{"formula": "Co3 Fe1", "sg": "I4/mmm", "xc": "DFT (r2SCAN)", "bulk modulus [GPa]": 202}
{"formula": "YMnPb", "sg": "P63/mmc", "xc": "MACE-MPA-0 (machine-learned potential)", "bulk modulus [GPa]": 64}
{"formula": "Cd4 Hf1 Sc3", "sg": "P4/mmm", "xc": "hybrid DFT (HSE06)", "bulk modulus [GPa]": 79}
{"formula": "Ti3Zn3C", "sg": "Fd-3m", "xc": "DFT (r2SCAN)", "bulk modulus [GPa]": 140}
{"formula": "Pd4Se", "sg": "P-421c", "xc": "DFT (r2SCAN)", "bulk modulus [GPa]": 149}
{"formula": "Ir2 Pd1 Ti1", "sg": "P4/mmm", "xc": "DFT (r2SCAN)", "bulk modulus [GPa]": 279}
{"formula": "ordered Si0.75Ge0.25TeI", "sg": "P1", "xc": "rVV10", "remark": "doubtful: it relaxed to a cell whose proportions differ from the given one's by over 8%", "bulk modulus [GPa]": 20}
{"formula": "La1 Mg2 Sc1", "sg": "Fm-3m", "xc": "DFT (r2SCAN)", "bulk modulus [GPa]": 41}
{"formula": "Cu4 Ni1 Yb1", "sg": "F-43m", "xc": "DFT (r2SCAN)", "bulk modulus [GPa]": 121}
{"formula": "Hf3 S3 Se2 Te1", "sg": "R3", "xc": "rVV10", "bulk modulus [GPa]": 35}
{"formula": "Au1 In1 Se2", "sg": "P-421m", "xc": "r2SCAN+rVV10", "bulk modulus [GPa]": 31}
{"formula": "Fe1 Mn2", "sg": "Cm", "xc": "DFT (r2SCAN)", "bulk modulus [GPa]": 95}
{"formula": "MnAl2O4 spinel", "sg": "Fd-3m", "xc": "r2SCAN+U", "bulk modulus [GPa]": 199, "experiment": "bulk modulus 200 GPa (single crystal, Brillouin scattering)"}
{"formula": "Au2 Ni4 Sn7", "sg": "C2/m", "xc": "DFT (r2SCAN)", "bulk modulus [GPa]": 104}
{"formula": "Al4 Mg1 Ru1", "sg": "Pmma", "xc": "DFT (r2SCAN)", "bulk modulus [GPa]": 100}
{"formula": "Cl9 Nb2 S4 Tl5", "sg": "Immm", "xc": "r2SCAN+rVV10", "bulk modulus [GPa]": 26}